Computed values

We ran r²SCAN on Cu2TmSi2 (I4/mmm) (remark: metallic, and in good metals electrons carry most of the heat) and found that its bulk modulus divided by modulus of rigidity is 1.61, its P-wave velocity VP is 5.54 km/s, its shear wave velocity is 3.23 km/s, its average speed of sound is 3.58 km/s, its characteristic Debye temperature Θ is 430 K and its minimum lattice contribution to the thermal conductivity is 1.1 W/(m K).

We ran r²SCAN on AgPt2V (P4/mmm) (remark: metallic, and in good metals electrons carry most of the heat) and found that its bulk modulus divided by modulus of rigidity is 2.47, its P-wave velocity VP is 4.30 km/s, its shear wave velocity is 2.21 km/s, its average speed of sound is 2.47 km/s, its characteristic Debye temperature Θ is 297 K and its minimum lattice contribution to the thermal conductivity is 0.79 W/(m K).

In experiments on TiV (alloy, Im-3m), the Debye temperature is 262 K (calorimetric, low-temperature specific heat). When TiV (Pm) is calculated with r²SCAN (remark: metallic, and in good metals electrons carry most of the heat), the bulk modulus divided by modulus of rigidity is 2.46, the P-wave velocity VP is 5.74 km/s, the shear wave velocity is 2.95 km/s, the average speed of sound is 3.30 km/s, the characteristic Debye temperature Θ is 391 K and the minimum lattice contribution to the thermal conductivity is 1.0 W/(m K).

When Ni3MnZr2 (P6_3/mmc) is calculated with r²SCAN (remark: metallic, and in good metals electrons carry most of the heat), the bulk modulus divided by modulus of rigidity is 2.17, the P-wave velocity VP is 5.58 km/s, the shear wave velocity is 2.98 km/s, the average speed of sound is 3.33 km/s, the characteristic Debye temperature Θ is 407 K and the minimum lattice contribution to the thermal conductivity is 1.1 W/(m K).

When Al3Pd4Mg (P4/mmm) is calculated with r²SCAN (remark: metallic, and in good metals electrons carry most of the heat), the bulk modulus divided by modulus of rigidity is 2.79, the P-wave velocity VP is 5.41 km/s, the shear wave velocity is 2.67 km/s, the average speed of sound is 3.00 km/s, the characteristic Debye temperature Θ is 365 K and the minimum lattice contribution to the thermal conductivity is 1.0 W/(m K).

When ordered In0.5Al0.5CrO3 (R3) is calculated with r2SCAN+U, the bulk modulus divided by modulus of rigidity is 2.01, the P-wave velocity VP is 8.13 km/s, the shear wave velocity is 4.45 km/s, the average speed of sound is 4.96 km/s, the characteristic Debye temperature Θ is 683 K and the minimum lattice contribution to the thermal conductivity is 2.0 W/(m K).

We ran r²SCAN on CrNb3B7 (Cmcm) (remark: metallic, and in good metals electrons carry most of the heat) and found that its bulk modulus divided by modulus of rigidity is 1.31, its P-wave velocity VP is 9.27 km/s, its shear wave velocity is 5.70 km/s, its average speed of sound is 6.29 km/s, its characteristic Debye temperature Θ is 893 K and its minimum lattice contribution to the thermal conductivity is 2.6 W/(m K).

We ran r2SCAN+rVV10 on ordered Cd0.5Zn0.5Te0.5Se0.5 (R3m) and found that its bulk modulus divided by modulus of rigidity is 2.76, its P-wave velocity VP is 3.63 km/s, its shear wave velocity is 1.79 km/s, its average speed of sound is 2.01 km/s, its characteristic Debye temperature Θ is 197 K and its minimum lattice contribution to the thermal conductivity is 0.43 W/(m K).

We ran r²SCAN on Rh9CoMn2 (P4/mmm) (remark: metallic, and in good metals electrons carry most of the heat) and found that its bulk modulus divided by modulus of rigidity is 1.87, its P-wave velocity VP is 5.89 km/s, its shear wave velocity is 3.29 km/s, its average speed of sound is 3.66 km/s, its characteristic Debye temperature Θ is 457 K and its minimum lattice contribution to the thermal conductivity is 1.2 W/(m K).

We ran r²SCAN on La4NiS7 (C2/m) and found that its bulk modulus divided by modulus of rigidity is 2.51, its P-wave velocity VP is 4.56 km/s, its shear wave velocity is 2.33 km/s, its average speed of sound is 2.61 km/s, its characteristic Debye temperature Θ is 267 K and its minimum lattice contribution to the thermal conductivity is 0.61 W/(m K).

When AlLaSe3 (C2/m) is calculated with r2SCAN+rVV10, the bulk modulus divided by modulus of rigidity is 2.12, the P-wave velocity VP is 4.24 km/s, the shear wave velocity is 2.28 km/s, the average speed of sound is 2.55 km/s, the characteristic Debye temperature Θ is 255 K and the minimum lattice contribution to the thermal conductivity is 0.56 W/(m K).

When Bi3RbS5 (Pnma) is calculated with r2SCAN+rVV10, the bulk modulus divided by modulus of rigidity is 2.43, the P-wave velocity VP is 3.11 km/s, the shear wave velocity is 1.60 km/s, the average speed of sound is 1.80 km/s, the characteristic Debye temperature Θ is 176 K and the minimum lattice contribution to the thermal conductivity is 0.38 W/(m K).

When Pt4Er3 (R-3) is calculated with r²SCAN (remark: metallic, and in good metals electrons carry most of the heat), the bulk modulus divided by modulus of rigidity is 3.82, the P-wave velocity VP is 3.38 km/s, the shear wave velocity is 1.49 km/s, the average speed of sound is 1.68 km/s, the characteristic Debye temperature Θ is 185 K and the minimum lattice contribution to the thermal conductivity is 0.48 W/(m K).

We ran r²SCAN on Pd6LaCa (P-6m2) (remark: metallic, and in good metals electrons carry most of the heat) and found that its bulk modulus divided by modulus of rigidity is 3.30, its P-wave velocity VP is 3.99 km/s, its shear wave velocity is 1.85 km/s, its average speed of sound is 2.09 km/s, its characteristic Debye temperature Θ is 237 K and its minimum lattice contribution to the thermal conductivity is 0.62 W/(m K).

We ran r²SCAN on Li6AsS5I (Cc) and found that its bulk modulus divided by modulus of rigidity is 1.77, its P-wave velocity VP is 4.40 km/s, its shear wave velocity is 2.50 km/s, its average speed of sound is 2.78 km/s, its characteristic Debye temperature Θ is 301 K and its minimum lattice contribution to the thermal conductivity is 0.69 W/(m K).

When RhNi5Co6 (Cmmm) is calculated with r²SCAN (remark: metallic, and in good metals electrons carry most of the heat), the bulk modulus divided by modulus of rigidity is 2.95, the P-wave velocity VP is 5.75 km/s, the shear wave velocity is 2.78 km/s, the average speed of sound is 3.12 km/s, the characteristic Debye temperature Θ is 418 K and the minimum lattice contribution to the thermal conductivity is 1.3 W/(m K).